1. BRu (space group I4_1md): r2SCAN meta-GGA energy above hull 80 meV/atom, cohesive energy 6.52 eV/atom, states at Fermi level 0.61 per eV per atom, unenhanced Sommerfeld coefficient 2.90 mJ/(mol K²), density 9.18 g/cm³
2. Co5Ni3 (space group Cmmm): PBEsol+DMFT electronic heat capacity coefficient γ 163.44 mJ/(mol K²)
3. Pd7Sb2Y (space group I4/mmm): r2SCAN meta-GGA energy above hull 45 meV/atom, cohesive energy 4.39 eV/atom, states at Fermi level 0.41 per eV per atom, unenhanced Sommerfeld coefficient 9.6 mJ/(mol K²), density 9.69 g/cm³, formation energy with spin-orbit coupling -0.592 eV/atom
4. As2BaPd2 (space group P4/mmm), element: Ba: PBEsol, harmonic ratio of the lowest phonon gap's upper edge to its lower (1 if there is no gap) by PBEsol 1, zero-point energy by PBEsol 22.4 meV per atom, vibrational entropy at 298 K by PBEsol 208.5 J/(mol K), mean frequency of Ba's vibrations by PBEsol 87 cm⁻¹, mean force constant of Ba by PBEsol 66 N/m, root-mean-square displacement of Ba along one axis at 0 K by PBEsol 0.0393 Å
5. Fe8MgY3 (space group R3m): r2SCAN meta-GGA energy above hull 89 meV/atom, cohesive energy 4.23 eV/atom, states at Fermi level 0.64 per eV per atom, unenhanced Sommerfeld coefficient 18.1 mJ/(mol K²), density 6.31 g/cm³
6. AgCaPdZn (space group R3m): r2SCAN meta-GGA energy above hull 85 meV/atom, cohesive energy 3.05 eV/atom, states at Fermi level 0.36 per eV per atom, unenhanced Sommerfeld coefficient 3.44 mJ/(mol K²), density 6.42 g/cm³
7. V2W (10-10) (space group P-3m1), 3.7 Å thick film: PBEsol+DMFT electronic heat capacity coefficient γ 13.440 mJ/(mol K²)
8. wurtzite CSi: r2SCAN meta-GGA volume at 300 K 10.43 Å³/atom, density at 300 K 3.19 g/cm³, static bulk modulus 228 GPa, bulk modulus at 0 K 222 GPa, bulk modulus at 300 K 222 GPa, heat capacity at constant pressure at 300 K 27.0 J/(mol K); vs lab value: volume 10.34 Å³/atom (diffraction), density 3.2 g/cm³ (2H wurtzite, single crystal, X-ray density, X-ray diffraction); CSi (phase not stated): heat capacity 27.6 J/(mol K) (300 K); CSi (β (cubic), F-43m): bulk modulus 224 GPa
9. Ca2AgIn8 (space group P4/mmm): r2SCAN meta-GGA energy above hull 24 meV/atom, cohesive energy 2.70 eV/atom, states at Fermi level 0.47 per eV per atom, unenhanced Sommerfeld coefficient 12.1 mJ/(mol K²), density 6.60 g/cm³
10. Ga2Ir4Sr3 (space group C2/m): r2SCAN meta-GGA energy above hull 58 meV/atom, cohesive energy 4.87 eV/atom, states at Fermi level 0.40 per eV per atom, unenhanced Sommerfeld coefficient 8.46 mJ/(mol K²), density 9.51 g/cm³, formation energy with spin-orbit coupling -0.472 eV/atom
11. B5Ca2Fe3 (space group C2): r2SCAN meta-GGA energy above hull 130 meV/atom, cohesive energy 5.09 eV/atom, states at Fermi level 0.22 per eV per atom, unenhanced Sommerfeld coefficient 5.1 mJ/(mol K²), density 4.15 g/cm³
12. Ni4Pt5W (space group P4/mmm): r2SCAN meta-GGA energy above hull 48 meV/atom, cohesive energy 5.65 eV/atom, states at Fermi level 0.94 per eV per atom, unenhanced Sommerfeld coefficient 22.1 mJ/(mol K²), density 17.07 g/cm³, formation energy with spin-orbit coupling -0.139 eV/atom